Ca2(Se2O5)(SeO3) (#2) / DFT (r2SCAN) / C24: 5.7 GPa / C25: -3.5 GPa / C26: 5.8 GPa / C34: 4.7 GPa / C35: 1.2 GPa / C36: 3.0 GPa
Sr2MgZn2 (#71) / DFT (r2SCAN) / C44: 16.6 GPa / C55: 20.5 GPa / C66: 21.3 GPa
NaB6C6N12H30I (#148) / r2SCAN+rVV10 / C11: 23.7 GPa / C12: 8.8 GPa / C13: 13.0 GPa / C33: 31.9 GPa / C44: 7.5 GPa / C14: 0.3 GPa
Y(SeO3)F (#14) / DFT (r2SCAN) / C46: -4.9 GPa
ordered SrTe0.5S0.5 (#166) / r2SCAN+rVV10 / C11: 78.9 GPa / C12: 23.0 GPa / C13: 30.1 GPa / C33: 72.1 GPa / C44: 37.3 GPa / C14: 10.2 GPa
NdPdSb2 (#129) / DFT (r2SCAN) / C11: 119 GPa / C12: 47.9 GPa / C13: 52.3 GPa / C33: 105 GPa / C44: 31.9 GPa / C66: 33.3 GPa
PtGaO2 (#166) / DFT (r2SCAN) / C11: 329 GPa / C12: 136 GPa / C13: 114 GPa / C33: 662 GPa / C44: 58.8 GPa / C14: 2.6 GPa
C14H14Cu2I2N4 (#15) / r2SCAN+rVV10 / C44: 6.1 GPa / C55: 7.2 GPa / C66: 10.6 GPa / C15: -2.5 GPa / C25: -2.2 GPa / C35: 4.3 GPa
MnPS (#14) / DFT (r2SCAN) / C44: 57.7 GPa / C55: 55.9 GPa / C66: 96.7 GPa / C15: -11.0 GPa / C25: -12.0 GPa / C35: -30.9 GPa
cubic CdF2 / DFT (r2SCAN) / C11: 191 GPa / C12: 74.1 GPa / C44: 23.9 GPa; vs experiment: C11 186 GPa (fluorite, single crystal, 300 K, ultrasonic), C12 66.2 GPa (fluorite, single crystal, 295 K), C44 21.75 GPa
SrIr3Sn2 (P6/mmm) / DFT (r2SCAN) / C11: 219 GPa / C12: 67.2 GPa / C13: 115 GPa / C33: 330 GPa / C44: 80.8 GPa
La9In4 (#87) / DFT (r2SCAN) / C11: 52.1 GPa / C12: 41.5 GPa / C13: 27.0 GPa / C33: 43.8 GPa / C44: 20.5 GPa / C66: 22.3 GPa
Sc2Zn3In (#69) / DFT (r2SCAN) / C11: 115 GPa / C12: 46.1 GPa / C13: 51.0 GPa / C22: 181 GPa / C23: 42.2 GPa / C33: 173 GPa
Sr4Al6WO16 (I-43m) / DFT (r2SCAN) / C11: 124 GPa / C12: 66.5 GPa / C44: 61.3 GPa
C16H18Cu3N2O18P4 (P-1) / r2SCAN+rVV10 / C24: -6.2 GPa / C25: -8.6 GPa / C26: 30.2 GPa / C34: 8.3 GPa / C35: -19.7 GPa / C36: 1.2 GPa
MgFeRu4Ga2 (#123) / DFT (r2SCAN) / C11: 367 GPa / C12: 93.9 GPa / C13: 155 GPa / C33: 284 GPa / C44: 139 GPa / C66: 63.1 GPa